Calculated properties

[PBEsol] rock-salt BaS in Fm-3m: mean coefficient of linear thermal expansion at room temperature = 12.93 ×10⁻⁶ K⁻¹, macroscopic Grüneisen parameter at room temperature = 1.440, Cp(300 K) = 48.88 J/(mol K), S_298.15 = 79.00 J/(mol K) [experiment: linear thermal expansion coefficient = 12 10⁻⁶/K (cubic, 298 to 1273 K), heat capacity = 49.4 J/(mol K) (298.15 K), standard entropy = 78.2 J/(mol K) (cubic, 298 K)]
[PBEsol] Al in Fm-3m: mean coefficient of linear thermal expansion at room temperature = 19.06 ×10⁻⁶ K⁻¹, macroscopic Grüneisen parameter at room temperature = 2.012, Cp(300 K) = 23.80 J/(mol K), S_298.15 = 26.71 J/(mol K) [experiment: linear thermal expansion coefficient = 23.6 10⁻⁶/K (fcc), Grüneisen parameter = 2.17 (fcc), heat capacity = 24.3 J/(mol K) (300 K), standard entropy = 28.3 J/(mol K) (298.15 K, evaluated compilation)]
[PET-OMAD-S (machine-learned potential)] Mg3CdAg4 in Im-3m: mean coefficient of linear thermal expansion at room temperature = 23.01 ×10⁻⁶ K⁻¹, macroscopic Grüneisen parameter at room temperature = 2.257, Cp(300 K) = 199.68 J/(mol K), S_298.15 = 316.56 J/(mol K)
[PBEsol] Al3GaP4 in P-43m: mean coefficient of linear thermal expansion at room temperature = 3.362 ×10⁻⁶ K⁻¹, macroscopic Grüneisen parameter at room temperature = 0.512, Cp(300 K) = 167.68 J/(mol K), S_298.15 = 180.16 J/(mol K)
[PET-OMAD-S (machine-learned potential)] Ni3OsAl4 in Im-3m: mean coefficient of linear thermal expansion at room temperature = 10.61 ×10⁻⁶ K⁻¹, macroscopic Grüneisen parameter at room temperature = 1.884, Cp(300 K) = 180.80 J/(mol K), S_298.15 = 204.96 J/(mol K)
[PBE] Na2O in Fm-3m: mean coefficient of linear thermal expansion at room temperature = 27.72 ×10⁻⁶ K⁻¹, macroscopic Grüneisen parameter at room temperature = 1.494, Cp(300 K) = 69.75 J/(mol K), S_298.15 = 76.89 J/(mol K) [experiment: heat capacity = 68.2 J/(mol K) (C1 type, 298 K), standard entropy = 72.8 J/(mol K) (298 K)]
[PBEsol] Sc2NiPd in Fm-3m: mean coefficient of linear thermal expansion at room temperature = 12.63 ×10⁻⁶ K⁻¹, macroscopic Grüneisen parameter at room temperature = 1.883, Cp(300 K) = 99.04 J/(mol K), S_298.15 = 149.64 J/(mol K)
[PET-OMAD-S (machine-learned potential)] c-BN: mean coefficient of linear thermal expansion at room temperature = 1.798 ×10⁻⁶ K⁻¹, macroscopic Grüneisen parameter at room temperature = 0.812, Cp(300 K) = 17.082 J/(mol K), S_298.15 = 7.310 J/(mol K) [experiment: linear thermal expansion coefficient = 4.8 10⁻⁶/K (cubic, below 500 C), heat capacity = 16 J/(mol K) (at 300 K); BN (P63/mmc): standard entropy = 15 J/(mol K) (298.15 K, evaluated compilation)]
[PBE] Na in Im-3m (remark: doubtful): mean coefficient of linear thermal expansion at room temperature = 55.29 ×10⁻⁶ K⁻¹, macroscopic Grüneisen parameter at room temperature = 1.148, Cp(300 K) = 26.29 J/(mol K), S_298.15 = 48.74 J/(mol K) [experiment: linear thermal expansion coefficient = 71 10⁻⁶/K, Grüneisen parameter = 1.25 (bcc), heat capacity = 6.7 cal/(mol K) (298 K), standard entropy = 51.21 J/(mol K) (298 K)]
[PBEsol] B3 ZnO: mean coefficient of linear thermal expansion at room temperature = 3.307 ×10⁻⁶ K⁻¹, macroscopic Grüneisen parameter at room temperature = 0.512, Cp(300 K) = 40.24 J/(mol K), S_298.15 = 45.22 J/(mol K) [experiment: ZnO (P63mc): Grüneisen parameter = 0.64 (298 K), standard entropy = 43.64 J/(mol K) (single crystal, 298.15 K, calorimetry); ZnO (wurtzite, P63mc): heat capacity = 40.2 J/(mol K) (298 K); ZnO (zincite, P63mc): linear thermal expansion coefficient = 4 10⁻⁶/K]
[PET-OMAD-S (machine-learned potential)] Cd4TeS3 in P-43m: mean coefficient of linear thermal expansion at room temperature = 4.562 ×10⁻⁶ K⁻¹, macroscopic Grüneisen parameter at room temperature = 0.506, Cp(300 K) = 188.64 J/(mol K), S_298.15 = 313.12 J/(mol K)
[PBEsol] rocksalt LaAs in Fm-3m: mean coefficient of linear thermal expansion at room temperature = 9.714 ×10⁻⁶ K⁻¹, macroscopic Grüneisen parameter at room temperature = 1.480, Cp(300 K) = 48.92 J/(mol K), S_298.15 = 77.62 J/(mol K)
[PBE] B3 BeSe: mean coefficient of linear thermal expansion at room temperature = 7.402 ×10⁻⁶ K⁻¹, macroscopic Grüneisen parameter at room temperature = 0.884, Cp(300 K) = 40.02 J/(mol K), S_298.15 = 43.68 J/(mol K)
[PET-OMAD-S (machine-learned potential)] Ga2PN in P-4m2: mean coefficient of linear thermal expansion at room temperature = 4.912 ×10⁻⁶ K⁻¹, macroscopic Grüneisen parameter at room temperature = 0.763, Cp(300 K) = 81.92 J/(mol K), S_298.15 = 88.40 J/(mol K)
[PBEsol] Ag2InGaTe4 in I-4 (remark: doubtful: differences from other cells or methods may come from unequal k-meshes, smearings or other settings): mean coefficient of linear thermal expansion at room temperature = 6.318 ×10⁻⁶ K⁻¹, macroscopic Grüneisen parameter at room temperature = 0.691, Cp(300 K) = 194.64 J/(mol K), S_298.15 = 367.20 J/(mol K)
[PET-OMAD-S (machine-learned potential)] cubic BaF2 in Fm-3m: mean coefficient of linear thermal expansion at room temperature = 20.57 ×10⁻⁶ K⁻¹, macroscopic Grüneisen parameter at room temperature = 1.898, Cp(300 K) = 72.54 J/(mol K), S_298.15 = 98.94 J/(mol K) [experiment: Grüneisen parameter = 1.8 (298 K), heat capacity = 71.1 J/(mol K) (300.7 K), standard entropy = 23.03 cal/(mol K) (298 K)]
[PET-OMAD-S (machine-learned potential)] Rb4Br3Cl in Pm-3m: mean coefficient of linear thermal expansion at room temperature = 42.92 ×10⁻⁶ K⁻¹, macroscopic Grüneisen parameter at room temperature = 1.771, Cp(300 K) = 210.88 J/(mol K), S_298.15 = 425.20 J/(mol K)
[PBEsol] fcc Ir in Fm-3m: mean coefficient of linear thermal expansion at room temperature = 6.076 ×10⁻⁶ K⁻¹, macroscopic Grüneisen parameter at room temperature = 2.464, Cp(300 K) = 24.87 J/(mol K), S_298.15 = 35.03 J/(mol K) [experiment: linear thermal expansion coefficient = 6.8 10⁻⁶/K (approximate design value), Grüneisen parameter = 1.97, heat capacity = 6 cal/(mol K) (fcc, 298 K), standard entropy = 35.48 J/(mol K) (fcc, 298.15 K)]
[PBEsol] HfTaC2 in P4/mmm: mean coefficient of linear thermal expansion at room temperature = 5.365 ×10⁻⁶ K⁻¹, macroscopic Grüneisen parameter at room temperature = 1.798, Cp(300 K) = 75.24 J/(mol K), S_298.15 = 79.28 J/(mol K) [experiment: HfTaC2 (alloy, Fm-3m): linear thermal expansion coefficient = 7.41 10⁻⁶/K (95.7% dense, 298 to 2273 K)]
[PBEsol] Al3In in Pm-3m: mean coefficient of linear thermal expansion at room temperature = 26.68 ×10⁻⁶ K⁻¹, macroscopic Grüneisen parameter at room temperature = 2.436, Cp(300 K) = 101.92 J/(mol K), S_298.15 = 149.04 J/(mol K)
[LDA] rocksalt CaTe in Fm-3m: mean coefficient of linear thermal expansion at room temperature = 14.48 ×10⁻⁶ K⁻¹, macroscopic Grüneisen parameter at room temperature = 1.453, Cp(300 K) = 48.98 J/(mol K), S_298.15 = 78.80 J/(mol K) [experiment: standard entropy = 80.8 J/(mol K) (B1, 298.15 K)]
[PBE] B2 CoAl in Pm-3m: mean coefficient of linear thermal expansion at room temperature = 9.840 ×10⁻⁶ K⁻¹, macroscopic Grüneisen parameter at room temperature = 1.694, Cp(300 K) = 44.46 J/(mol K), S_298.15 = 43.84 J/(mol K) [experiment: standard entropy = 54.4 J/(mol K) (cubic, 298 K)]
[PBEsol] layered hexagonal ScN: mean coefficient of linear thermal expansion at room temperature = 5.480 ×10⁻⁶ K⁻¹, macroscopic Grüneisen parameter at room temperature = 1.202, Cp(300 K) = 37.34 J/(mol K), S_298.15 = 30.02 J/(mol K) [experiment: ScN (Fm-3m): heat capacity = 37.1 J/(mol K) (298.15 K); ScN (cubic, Fm-3m): standard entropy = 29.7 J/(mol K) (298 K); ScN (face-centred cubic, Fm-3m): linear thermal expansion coefficient = 8.4 10⁻⁶/K (293 to 1343 K)]
[PBEsol] TaTiC2 in P4/mmm: mean coefficient of linear thermal expansion at room temperature = 5.255 ×10⁻⁶ K⁻¹, macroscopic Grüneisen parameter at room temperature = 1.716, Cp(300 K) = 72.16 J/(mol K), S_298.15 = 64.56 J/(mol K)